Computed values

Au5In2Ge2 (C2/m)
functional: r²SCAN
nearest neighbours (Au–Ge): 2.56 Å
nearest neighbours (Au–In): 2.78 Å
nearest neighbours (Au–Au): 2.89 Å

Sc2ZrZn5 (Amm2)
functional: r²SCAN
absorption of a small sphere in water (400 to 700 nm): 17 μm²/μm³
absorption of a small sphere in water (700 to 1350 nm): 5.2 μm²/μm³

orthorhombic CoIr2 (Immm, orthorhombic)
functional: r²SCAN
states at the Fermi level per eV per atom of its element (Co 3d): 1.16
states at the Fermi level per eV per atom of its element (Ir 5d): 1.01

rhombohedral K3AgS2 (R-3c, rhombohedral)
functional: r²SCAN+rVV10
field gradient Vzz (K): 1.49 ×10²¹ V/m²
field gradient's asymmetry (K): 0.59
quadrupole coupling size (K): 2.17 MHz
highest NQR line (K): 1.14 MHz
field gradient Vzz (Ag): -26.3 ×10²¹ V/m²
field gradient's asymmetry (Ag): 0.00

orthorhombic YVO2(SeO3)2 (Aem2, orthorhombic), free carriers (electrons)
functional: r²SCAN+SOC
Seebeck coefficient at 600 K (doping 1e+18 per cm³): -756 μV/K
Seebeck coefficient at 600 K (doping 1e+19 per cm³): -558 μV/K
Seebeck coefficient at 600 K (doping 1e+20 per cm³): -359 μV/K
Seebeck coefficient at 600 K (doping 1e+21 per cm³): -152 μV/K

trigonal CsKGe2As2 (P3m1, trigonal)
functional: SCAN0
onset of strong absorption (10 per μm): 2.491 eV
reflectance at 589 nm: 28.75 %
refractive index at 589 nm: 3.307
extinction coefficient at 589 nm: 0.127
refractive index at 193 nm: 1.500
extinction coefficient at 193 nm: 2.035

orthorhombic Pd3Cu4Au4 (Immm, orthorhombic)
functional: r²SCAN
energy of formation: -0.09 eV per atom

fluorite CaF2, initial space group: Immm
functional: PBEsol
bulk modulus: 87 GPa
observed: bulk modulus = 84 GPa